Q: What does r2SCAN + spin-orbit coupling give for MoTe2 (molybdenum ditelluride) in P-6m2 (remark: The undoped crystal's own electrons and holes change the coefficient by 10 μV/K or more up to 10¹⁹ per cm³ at 900 K, and the second set's often at heavier doping and lower temperature too. Those values hang on the gap, and on giving electrons and holes the same relaxation time. r2SCAN usually makes a gap too narrow. HSE06 gives these bands a gap of 1.17 eV)?
A: The intrinsic thermopower at 600 K with a scattering rate proportional to the density of states is -154 μV/K and the intrinsic thermopower at 900 K with a scattering rate proportional to the density of states is -74 μV/K.

Q: What does r2SCAN+rVV10 give for Fm-3m MnO(100) on F-43m GaN(110), fit 2?
A: The W_sep is 1.86 J/m2, the minimum distance across the interface d_min is 2.04 Å and the dipole potential step across the interface is -1.52 eV.

Task: estimate the r²SCAN result for a neutral vacancy on the Zr sublattice in sodium zinc zirconium fluoride (NaZnZr2F11) in C2/m (Zr-rich).
Answer: change in total magnetic moment 0.0 μ_B

Q: What does r²SCAN give for strontium hafnium niobium oxide (Sr2HfNbO6) in Fm-3m?
A: The heat of formation is -3.32 eV per atom.

Task: estimate the r2SCAN+rVV10 result for Mn2HTeBr in I4mm.
Answer: mass per unit volume 4.91 g/cm3 and atomisation energy per atom 3.13 eV per atom

Task: estimate the HSE result for interstitial Cd in zinc-blende cadmium sulfide in F-43m (remark: further charges may be stable).
Answer: (2+/+) level relative to the valence band maximum 2.00 eV, (2+/+) level's depth below the conduction band minimum 0.11 eV, (+/0) level relative to the valence band maximum 2.08 eV and (+/0) level's depth below the conduction band minimum 0.03 eV

Task: estimate the r²SCAN result for Ca2BiH in P4/nmm (at 300 K).
Answer: a-axis lattice thermal conductivity 3.6 W/mK, lattice thermal conductivity along [010] 3.6 W/mK and κ_L along c 2.6 W/mK

Task: estimate the r²SCAN result for Pd4PtAg in Fddd.
Answer: volume 15.3 Å3/atom

Task: estimate the r²SCAN result for intermetallic ZrNiAuIn in F-43m.
Answer: ε_2 at 3 eV excluding the intraband (Drude) term 15 and ε_2 at 5 eV excluding the intraband (Drude) term 9.4

Task: estimate the r²SCAN result for SrCu(HF2)F4 in P-1.
Answer: Cu 3d electron count per atom (filled states) 8.8, occupied Cu 3d band centre relative to the VBM -2.14 eV, H 1s electron count per atom (filled states) 0.3, occupied H 1s band centre relative to the VBM -5.70 eV, F 2p electron count per atom (filled states) 5.6 and occupied F 2p band centre relative to the VBM -2.09 eV

Q: What does r²SCAN give for the (100) surface of FeCoAl2 in I4/mmm?
A: The E_surf is 2.23 J/m2.

Q: What does HSE give for TaYN2O in Pmc21 (on the lattice of LaTaN2O)?
A: The calculated direct gap E_g,dir is 2.882 eV.
Experiment gives unstrained TaYN2O (alloy, Pnma) a band gap of 2.1 eV (diffuse reflectance).

Q: What does GFN1-xTB (tight binding) give for Mo3NbSe7Te in P3m1 (+2% biaxial strain in the (0001) plane)?
A: The volume is 19.9 Å3/atom.

Q: What does r2SCAN+rVV10 give for AlTe in C2/m?
A: The single-axis rms displacement u_rms (Al, 298 K) is 0.128 Å and the single-axis rms displacement u_rms (Te, 298 K) is 0.126 Å.

Task: estimate the r2SCAN+U result for Mo2SbO6 in P42/mnm.
Answer: largest local moment 1.68 μ_B, magnetization 0.00 T and energy gain of the FM state over the most stable alternative spin configuration -39 meV per magnetic atom

Task: estimate the r²SCAN result for Mg2Ag3SbO6 in P3112.
Answer: ordinary refractive index 2.238 and refractive index n_c (E ∥ c) 2.186

Task: estimate the MACE-MPA-0 (machine-learned potential) result for NbCo3Al2 in P4/mmm.
Answer: stiffness matrix element C44 102.0 GPa, Poisson's ratio ν_H in the Hill approximation 0.288, longitudinal wave velocity of the polycrystalline aggregate 6.631 km s⁻¹, transverse sound velocity v_t of the polycrystalline aggregate 3.616 km s⁻¹ and elastic Debye temperature θ_D 516.2 K

Task: estimate the r²SCAN result for rubidium ytterbium oxide (RbYbO2) in R-3m (at 300 K).
Answer: median phonon group velocity (heat-carrying modes, minimum-κ direction) 1.6 km s⁻¹ and median lifetime of heat-carrying phonons along the direction of lowest thermal conductivity 13 ps

Task: estimate the r2SCAN+rVV10 result for C18H18ClFeN in P-1.
Answer: N 2p electron count per atom (filled states) 3.1, occupied N 2p band centre relative to the VBM -4.90 eV, H 1s electron count per atom (filled states) 0.7, occupied H 1s band centre relative to the VBM -6.62 eV, Fe 3d electron count per atom (filled states) 6.7 and occupied Fe 3d band centre relative to the VBM -0.59 eV

Task: estimate the Boltzmann equation in the hybrid HSE06 result for Mg2MnC3N6 in P-3m1 (temperature: 300).
Answer: average phonon linewidth as a percentage of frequency at 300 K from a BTE calculation at the HSE06 level 1.60 % and off-diagonal share of the lattice thermal conductivity at 300 K in an HSE06 BTE calculation 5.00 %

Q: What does WC give for scandium aluminum nitride (Sc3AlN) in Cmmm?
A: The D(E) averaged from about 0.2 eV below to about 0.2 eV above E_F is 0.566 states/eV per atom.

Q: What does r2SCAN + spin-orbit coupling give for AlPbAtO6 in P312?
A: The valence-band spin splitting is 5 meV, the conduction-band spin splitting is 2 meV and the conduction-band spin-splitting coefficient α is 0.10 eV Å.

Q: What does r2SCAN+rVV10 give for amorphous HfO2-ZrO2-Al2O3 (24.1 mol% ZrO2 and 4.7 mol% Al2O3, balance HfO2) (remark: a learned potential made the glass)?
A: The dens. is 8.02 g/cm3.

Q: What does r2SCAN+rVV10 give for alpha-tin selenide (at 300 K)?
A: The cubic force at classical thermal amplitudes (% of harmonic) is 22, the Γ_4ph as a percentage of Γ_total for heat-carrying phonons is 16 and the percentage contribution of tunneling to thermal conductivity is 4.

Q: What does r2SCAN with HSE06 band edges give for Pr substituting for Ca in Ca4LaO(BO3)3 (lanthanum calcium oxyborate) in Cm (site 4b at 0.13 0.32 0.34, in the growth that favours it most) (remark: further charges may be stable)?
A: The E_form at the VBM (q = +1) is -3.73 eV.

Q: What does r²SCAN give for x-dicalcium silicate?
A: The electron effective mass along a direction 37° from [001] is 0.50 m_0, the electron effective mass at 37° from the normal to the bc plane is 0.53 m_0 and the conduction-band effective mass along b is 0.55 m_0.

Task: estimate the HSE result for Mg hopping between interstitial positions in Si3N4 (silicon nitride) (β-phase, charge state +2) (remark: this method missed its lab check).
Answer: ΔE_m ([0 0 1] direction) 0.10 eV

Q: What does r²SCAN give for intermetallic Ba8CaMg2 in Immm?
A: The K_0 is 10 GPa.

Q: What does MACE-MPA-0 (machine-learned potential) give for ordered MgS0.5Se0.25Te0.25 in P3m1?
A: The K_0 is 45 GPa.

Q: What does r²SCAN give for α-lithium aluminate?
A: The phonon cutoff frequency is 856 cm-1, the frequency of the highest longitudinal optical (LO) mode at the Γ point is 856 cm-1, the first moment of the normalized phonon density of states is 459 cm-1, the Debye temperature from the first moment of the phonon density of states is 880 K, the widest phononic band gap is 0 cm-1 and the E_ZPE is 85.3 meV per atom.
Experimentally, LiAlO2 (phase not stated) has a Debye temperature of 676 K (calorimetric, low-temperature heat capacity).

Task: estimate the r2SCAN+rVV10 result for barium magnesium sulfide (Ba2MgS3) in Pnma.
Answer: EFG tensor eigenvalue V_zz for Mg -0.64 ×10²¹ V/m², EFG asymmetry (Mg) 0.70, size of the Mg NMR quadrupolar coupling C_Q 3.07 MHz and highest Mg NQR frequency 0.853 MHz

Task: estimate the r²SCAN result for chromium aluminum carbide (Cr3AlC2) in P63/mmc.
Answer: net spin moment 0.39 μB per atom